Computed values

Calculations on K4W2OCl10 (space group No. 139) with r2SCAN+U+rVV10 yield a mean atomic volume of 25.7 Å^3/atom. Experimentally, it has a volume of 26.40 Å³/atom (diffraction).
Calculations on Fe_i migration in BN (hexagonal, net charge 0, unpaired electrons: 2) with CCSD(T) embedded in RPA+ (remark: this method missed its lab check) yield an E_mig (within the (0 0 1) plane) of 0.84 eV.
With GGA-PBEsol, we obtain for a neutral Be vacancy (site 2 of 4) in Be4CdZn3Te8 (space group P3m1) (48-atom cell) (remark: doubtful) a total magnetization of the cell of 0.272 Bohr magnetons and a largest single-site spin moment (m_max) of 0.029 Bohr magnetons.
With r2SCAN+rVV10, we obtain for Na4BiH (space group C2/m) a CBM effective mass of 0.42 m0.
Calculations on largely disordered AlBa/a-ZrO2, interfacial oxygen 4.5 nm⁻² with r2SCAN with HSE06 band edges (remark: a learned potential made the glass; doubtful) yield a p-type Schottky barrier height of 4.46 eV.
Calculations on SrCaPd2 (space group Fm-3m) with r2SCAN meta-GGA yield a number of electrons in occupied 4d states per Pd atom of 9.7 and an EF-referenced center of mass of the occupied Pd 4d partial DOS of -2.44 eV.
Calculations on F on O's site in RbZn2(BO3)Cl2 (space group R32) with r2SCAN with HSE06 band edges yield a ZPL (h⁺ capture at q = -1) of 3.58 eV, a Franck–Condon shift for hole capture at charge -1 of 1.19 eV, a mean phonon energy ħω for hole capture at q = -1 of 52 meV, a luminescence band maximum for radiative capture of a hole by the defect with charge -1 of 2.39 eV and a full width at half maximum of the emission band at room temperature for hole capture at charge -1 of 0.67 eV.
With HISS, we obtain for the (010) surface of Zn2SnAs3 (space group Cc) (12.2 Å film) a calculated band-gap energy of 0.00 eV.